Calculated properties

- BiAuW₅ [Pm]: r2SCAN meta-GGA volume 18.7 Å³/atom
- ZrSe₃ [P2₁/m]: HSE06 hybrid DFT lattice constant a 5.440 Å, lattice constant b 3.760 Å, lattice constant c 9.998 Å, cell angle β 96.93 degrees; vs expt.: a = 5.415, b = 3.753, c = 9.473 Å (295 K, powder X-ray diffraction, on the paper's own axes)
- Mn₄VNb [F4̄3m]: r2SCAN meta-GGA elastic constant (C11) 198 GPa, elastic constant (C12) 48.2 GPa, elastic constant (C44) 86.2 GPa
- HfTe [I4₁md]: r2SCAN meta-GGA bulk modulus 110 GPa
- BiLi₇Se₂ [I4/mmm]: r2SCAN meta-GGA computed band gap 0.92 eV
- K2UBr5 [Pnma]: r2SCAN+U and PBEsol+U static dielectric constant 7.6
- zircon (ZrSiO₄), Al_Si center: r2SCAN meta-GGA transition level above valence band (0/-1) 0.11 eV
- In₂Nb₁₃ [P1̄]: r2SCAN meta-GGA states at the Fermi level per eV per atom of its element (Nb 4d) 0.91, states at the Fermi level per eV per atom of its element (In 5s) 0.047, states at the Fermi level per eV per atom of its element (In 5p) 0.30
- TaScC [R3̄m], spin-orbit: if heavy: Eliashberg theory (on r2SCAN's linear response, with PBEsol's spin-orbit correction) superconducting temperature by isotropic Eliashberg theory 0.0 K, superconducting temperature by anisotropic Eliashberg theory in r2SCAN, with any correction for spin-orbit coupling 0.0 K, electron-phonon coupling λ 0.27, logarithmic mean energy of the phonons that couple in r2SCAN, with any correction for spin-orbit coupling 26.6 meV, Sommerfeld coefficient γ in r2SCAN, with any correction for spin-orbit coupling 2.82 mJ/(mol K²), product of λ and the phonons' mean square energy in r2SCAN, with any correction for spin-orbit coupling 473 meV²
- Cs₂SeBr₄Cl₂ [I4/mmm]: r2SCAN+rVV10 rms displacement along one axis at 0 K (Cs) 0.051 Å, rms displacement along one axis at 0 K (Se) 0.044 Å, rms displacement along one axis at 0 K (Br) 0.054 Å, rms displacement along one axis at 0 K (Cl) 0.066 Å
- wolframite-type TaScO₄: DFT (PBEsol) (remark: without LO-TO splitting) highest zone-center phonon frequency 816 cm-1
- HfY₂P₃ [I4/mmm]: r2SCAN meta-GGA formation energy -1.67 eV/atom